First-principles data

Crystal	Space group	Theory	Result	lab value
InCr<sub>5</sub>Se<sub>8</sub>	Cm, #8	DFT-HSE06	electronic permittivity 11.7; refractive index 3.42; birefringence 0.389; reflectance below the gap 0.300; electronic polarisability 56.9 Å³ per formula unit	-
LiTiO(PO4)	Pnma	DFT-r2SCAN	volume 10.7 Å³ per atom	volume = 10.67 Å³/atom (diffraction)